| Crystal | Space group | Case | experiment | Functional | Remark | Result |
|---|---|---|---|---|---|---|
| BaPdSb2 | Cmcm | - | - | PET-MAD-S 1.6 (machine-learned potential) | without LO-TO splitting | maximum zone-center phonon frequency (no LO-TO splitting) 161 cm^-1 |
| BaInAlF6 | P3m1 | electrons | - | HSE06 with spin–orbit coupling | - | S at carrier concentration 1e+18 cm⁻³ and T = 900 K -755 μV/K; S at carrier concentration 1e+19 cm⁻³ and T = 900 K -557 μV/K; S at carrier concentration 1e+20 cm⁻³ and T = 900 K -360 μV/K; S at carrier concentration 1e+21 cm⁻³ and T = 900 K -173 μV/K |
| Sc3ZrCu2 | P4mm | - | - | r2SCAN | - | Im ε_inter at ħω = 3 eV 8.4; Im ε_inter at ħω = 5 eV 6.6 |
| La3Ni4Ga4 | I-43m | - | - | r2SCAN | - | Vzz(La) -22.8 ×10²¹ V/m²; quadrupole asymmetry parameter for lanthanum 0.00; La quadrupolar coupling constant CQ (absolute value) 114 MHz; maximum lanthanum nuclear quadrupole resonance (NQR) frequency 24.4 MHz; Vzz(Ni) -0.60 ×10²¹ V/m²; quadrupole asymmetry parameter for nickel 0.00 |
| PbMnPuO6 | P-31c | - | - | r2SCAN shifted to the HSE06 gap | - | index of refraction at 589 nm for light polarized perpendicular to the c-axis 2.88; index of refraction along c at a wavelength of 589 nm 2.72 |
| MoCoNi2(100) slab | I4/mmm | 7.0 Å thick film | - | r2SCAN | - | surface energy per unit area 2.95 J m-2 |
| Ca3PdSi3 | Cmcm | - | - | r2SCAN | - | L* value 76; a* value -1; CIE 1976 b* coordinate 3; C* (CIELAB color) 4 |
| amorphous Ge19Si12Te35.2Se33.8 | - | - | - | a learned potential | - | volumetric mass density 4.352 g cm⁻³; number density of atoms 29.522 atoms/nm³; mean coordination number (MCN) 2.646 |
| Ir3Co(11-20) slab | R-3m | 4.0 Å thick film | - | r2SCAN | - | electronic DOS in a window of about ±0.2 eV centered on the Fermi energy 1.065 states/eV per atom; DOS spin polarization near EF -2.87 %; maximum local spin moment 2.145 μ_B |
| Sc2TiO5 | Cmc21 | holes | - | r2SCAN with spin–orbit coupling | - | S at carrier concentration 1e+18 cm⁻³ and T = 900 K 816 μV/K; S at carrier concentration 1e+19 cm⁻³ and T = 900 K 618 μV/K; S at carrier concentration 1e+20 cm⁻³ and T = 900 K 421 μV/K; S at carrier concentration 1e+21 cm⁻³ and T = 900 K 231 μV/K |
| Y4SnPTe2 | P2/m | - | - | r2SCAN+rVV10 | - | Fermi-level density of states g(EF) in the presence of SOC 0.28 per eV per atom |
| Nd2SnS5 | Pbam | - | - | r2SCAN | - | average partial charge on neodymium by Bader partitioning 1.97 e; average partial charge on tin by Bader partitioning 1.69 e; average partial charge on sulfur by Bader partitioning -1.13 e |
| C10H8MnN6O4S2 | P-1 | - | - | r2SCAN+rVV10 | - | shear modulus μ 6.6 GPa; E-modulus 17.6 GPa; ν 0.33; ρ_calc 1.89 g cm⁻³; bulk modulus of elasticity 16.4 GPa; AU 1.5 |
| MgZn2S3 | Imm2 | Vac_S defect, Wyck. 4d, x/a = 0, y/b = 0.17, z/c = 0.26 | - | HSE06 | - | ε(2+/0) − Ev 1.93 eV; Ec − ε(2+/0) 1.76 eV; ε(0/1-) − Ev 3.34 eV; Ec − ε(0/1-) 0.35 eV; ε(1-/2-) − Ev 3.56 eV; Ec − ε(1-/2-) 0.13 eV |
| Ca3IrO5 | P-1 | - | - | r2SCAN | the magnetic order is undecided | largest local moment 0.51 μ_B; spontaneous magnetization 0.10 T; FM stabilisation energy against the most favourable competing order 2 meV per magnetic atom |
| SrPtZn(11-20) slab | P-6m2 | 10.8 Å thick film | - | HSE06 | - | electronic DOS in a window of about ±0.2 eV centered on the Fermi energy 0.329 states/eV per atom |
| Li4CrW3O12 | P1 | - | - | r2SCAN+U | - | electron effective mass 1.90 m₀ |
| ilmenite LiNbO3 | - | ε_biax = -0.5% in the (0001) plane | unstrained LiNbO3 (R-3): volume 11.26 Å³/atom (diffraction) | PET-OMat-S (machine-learned potential) | - | V/N 11.5 Å^3/atom |
| Sr3Au3Ge2 | Cmcm | - | - | r2SCAN | - | volume-normalised absorption cross-section of a small spherical particle in water over 400–700 nm 27 μm²/μm³; volume-normalised absorption cross-section of a small spherical particle in water over 700–1350 nm 5.9 μm²/μm³ |
| MgRhPdCu | F-43m | - | - | r2SCAN | metallic, and in good metals electrons carry most of the heat | bulk modulus divided by modulus of rigidity 3.16; longitudinal sound velocity vL 4.91 km/s; shear wave velocity 2.32 km/s; Debye-averaged speed of sound 2.61 km/s; θ_Debye 323 K; lower limit of lattice thermal conductivity 0.92 W/m-K |
| CdZnSn2O6 | P-1 | - | - | the study of doping limits (r2SCAN, against HSE06's band edges) | - | depth of the n-type pinning level below the bottom of the conduction band -1.17 eV; p-type doping limit above the VBM 1.72 eV |
| Zr2S | P63/mmc | +0.75% uniaxial strain along [0001] | - | r2SCAN | - | lowest ω_opt(Γ) (< 0 if imaginary) 84.36 cm^-1 |
| CsKSn2Sb2 | P3m1 | 119Sn Mössbauer parameters | - | r2SCAN+rVV10 | - | mean IS (vs. CaSnO3 or SnO2) 2.43 mm/s |
| rruffite (Ca2Cu(AsO4)2·2H2O) | - | - | - | r2SCAN shifted to the HSE06 gap | - | RI (long-wavelength limit) 1.67; high-frequency dielectric constant ε∞ 2.81; n(589 nm) 1.69; birefringence in the long-wavelength limit 0.039; optical birefringence at 589 nm 0.043; Abbe number Vd 63 |